LDA predicts that orthorhombic TiPdGe [Pnma] (remark: doubtful: it includes the strain energy of another functional's geometry) has a ΔHf of -0.8 eV atom⁻¹.
r2SCAN+rVV10 predicts that orthorhombic SrGdCuTe2S [Cmcm] has an electron effective mass along [100] of 0.28 m_e, an electron effective mass along [010] of 0.64 m_e and an electron effective mass me* along the c direction of 1.0 m_e.
r²SCAN gives the (012) surface of Sc6Ag5 [Immm] a workfunction of 3.1 eV.
revPBE+D3 gives hcp Zr a B0 of 100 GPa. When it is measured, the bulk modulus is 93.55 GPa (alpha (hcp), hydrostatic synchrotron XRD in diamond anvil cell).
r²SCAN gives Y2RhAs [Amm2] a lightness in the CIE L*a*b* color space of 74, an a* of -1, a CIELAB b* of -1 and a C* of 1.
r²SCAN predicts that NiAl8 [I4/mmm] has a worst-axis resistivity scaling figure of merit ρ0 × λ of 8.44 ×10⁻¹⁶ Ω m².
PET-MAD-S 1.6 (machine-learned potential) predicts that tetragonal PtCuAl6 [P4/mmm] (remark: without LO-TO splitting) has an ω_max(Γ) of 371 cm-1.
r²SCAN gives monoclinic Sc4AgAl [C2/m] an Ag magnetic moment of 0.03 μ_B.
r2SCAN+rVV10 shifted to the HSE06 gap gives monoclinic CaBiBS4 [C2/m] a calculated absorption onset relative to the band gap of 0.48 eV, a photon energy hν at the 10 per micron onset of direct absorption of 3.25 eV, a direct optical absorption coefficient α at λ = 589 nm of 0.00 per μm and a photovoltaic efficiency limit of a 0.5 μm film from direct optical transitions of 4.0 %.
r²SCAN gives tetragonal HfTiSb [P4/nmm] an EFG Vzz (Hf) of -12.6 ×10²¹ V/m², an EFG asymmetry (Hf) of 0.00, a Hf quadrupolar coupling magnitude of 1025 MHz, a max. NQR freq. (Hf) of 220 MHz, an EFG Vzz (Ti) of 2.17 ×10²¹ V/m² and an EFG asymmetry (Ti) of 0.00.
r2SCAN with HSE06 band edges gives an Ag-on-Bi antisite defect in orthorhombic AgBiSCl2 [Cmcm] (under the most favorable growth conditions for the defect) (remark: further charges may be stable) an E_form at the VBM (q = 0) of 2.31 eV, an E_form at the VBM (q = -1) of 2.31 eV, an E_form at the VBM (q = -2) of 2.34 eV, an E_form at the VBM (q = -3) of 4.96 eV and an E_form at the VBM (q = -4) of 6.82 eV.
r²SCAN predicts that monoclinic VSbO5 [C2/c] has a Sb quadrupolar coupling magnitude of 172 MHz and a max. NQR freq. (Sb) of 50.9 MHz.